Calculations on Nb-site W (W$_{\mathrm{Nb}}$) (site 2 of 2) in monoclinic hafnium niobium carbide Hf$_2$Nb$_3$C$_5$ in C2/m, #12 (1 in every 9 substituted) with r²SCAN yield an a of 5.549 angstrom, a cell length b of 3.204 angstrom, a unit-cell parameter c of 13.21 angstrom, a mean dopant–neighbour distance over the 6 closest atoms of 2.226 angstrom and a relative change in volume per atom of -0.625 %.

With GGA-PBEsol, we obtain for tetragonal intermetallic MnPtCu$_2$ in I4/mmm, #139 (parallel spins) an a of 3.693 angstrom, a unit-cell parameter c of 7.522 angstrom, a calculated density of 12.21 g/cc and a nearest-neighbor distance averaged over all atoms of 2.611 angstrom.

Calculations on monoclinic Pt$_3$TeS$_5$ in Cm, #8 with r2SCAN+D3(BJ) yield an a of 12.15 angstrom, a cell length b of 3.628 angstrom, a unit-cell parameter c of 8.206 angstrom, a calculated density of 8.122 g/cc, a nearest-neighbor distance averaged over all atoms of 2.413 angstrom and an interaxial angle β in the conventional cell of 99.14 °.

Calculations on hexagonal hafnium oxide HfO in P-62m, #189 (under uniaxial strain of -2% in the [11-20] direction) with r²SCAN yield an a of 5.199 angstrom, a unit-cell parameter c of 3.195 angstrom, a calculated density of 13.12 g/cc, a nearest-neighbor distance averaged over all atoms of 2.149 angstrom, a shortest O–X distance (X in the first shell) of 2.103 angstrom and a longest center-to-vertex distance in the O coordination polyhedron of 2.243 angstrom.

Calculations on Ag9Cu3Sn4 in Pm with r²SCAN yield an a of 6.030 angstrom, a cell length b of 4.652 angstrom, a unit-cell parameter c of 10.09 angstrom, a calculated density of 9.596 g/cc, a nearest-neighbor distance averaged over all atoms of 2.822 angstrom and an interaxial angle β in the conventional cell of 90.36 °.

Calculations on TaNbMn2Ni4 in P4/mmm (-1% uniaxial strain along [001]) with r²SCAN yield an a of 3.700 angstrom, a unit-cell parameter c of 7.422 angstrom, a calculated density of 10.11 g/cc, a nearest-neighbor distance averaged over all atoms of 2.612 angstrom, a shortest Ni–X distance (X in the first shell) of 2.611 angstrom and a longest center-to-vertex distance in the Ni coordination polyhedron of 2.630 angstrom.

With r²SCAN, we obtain for tetragonal tantalum niobium antimonide TaNb$_{14}$Sb in P4/mmm, #123 an a of 6.631 angstrom and a unit-cell parameter c of 6.641 angstrom.

Calculations on rhombohedral titanium chromium nitride Ti$_4$CrN$_5$ in R-3m, #166 with GGA-PBEsol yield an a of 2.971 angstrom and a unit-cell parameter c of 35.71 angstrom.

Calculations on Na7Co2O6 in C2/c with rev-vdW-DF2 yield an a of 14.728 angstrom, a cell length b of 5.733 angstrom, a unit-cell parameter c of 10.523 angstrom and a β of 105.41 °.

Calculations on delafossite PdCrO$_2$ with vdW-DF2 yield an a of 3.014 angstrom and a unit-cell parameter c of 18.653 angstrom. Experiment gives it a = 2.923, c = 18.093 Å (delafossite, 300 K, hexagonal setting, synchrotron X-ray powder diffraction).

With r²SCAN, we obtain for trigonal intermetallic MnCo$_3$Ga$_2$ in P-3m1, #164 (at a pressure of 6 GPa) an a of 3.987 angstrom, a unit-cell parameter c of 9.793 angstrom, a calculated density of 9.143 g/cc, a nearest-neighbor distance averaged over all atoms of 2.412 angstrom, a shortest Mn–X distance (X in the first shell) of 2.429 angstrom and a longest center-to-vertex distance in the Mn coordination polyhedron of 2.493 angstrom.

Calculations on MoPdNi2Ge2 in P4mm (-0.5% uniaxial strain along [001]) with r²SCAN yield an a of 3.615 angstrom, a unit-cell parameter c of 6.214 angstrom, a calculated density of 9.512 g/cc, a nearest-neighbor distance averaged over all atoms of 2.419 angstrom, a shortest Pd–X distance (X in the first shell) of 2.472 angstrom and a longest center-to-vertex distance in the Pd coordination polyhedron of 3.182 angstrom.

Calculations on CuAlTe2 in I-42d with AM05 yield an a of 6.017 angstrom and a unit-cell parameter c of 11.967 angstrom. In experiments on it, a = 5.976, c = 11.8 Å (chalcopyrite, 298 K).

With PBE0, we obtain for orthorhombic calcium magnesium silicide CaMgSi in Pnma, #62 an a of 7.463 angstrom, a cell length b of 4.426 angstrom and a unit-cell parameter c of 8.274 angstrom. Experimentally, it has a = 7.441, b = 4.41, c = 8.292 Å (100 K, diffraction, on the paper's own axes).

With HSE, we obtain for orthorhombic barium mercury sulfide Ba$_2$HgS$_3$ in Pnma, #62 an a of 8.978 angstrom, a cell length b of 4.361 angstrom and a unit-cell parameter c of 17.38 angstrom.

Calculations on infinite-layer CaCuO$_2$ with r²SCAN yield an a of 3.833 angstrom, a unit-cell parameter c of 3.166 angstrom, a calculated density of 4.842 g/cc and a nearest-neighbor distance averaged over all atoms of 2.059 angstrom. In the lab, CaCuO2 (P4/mmm) shows a = 3.853, c = 3.177 Å (powder).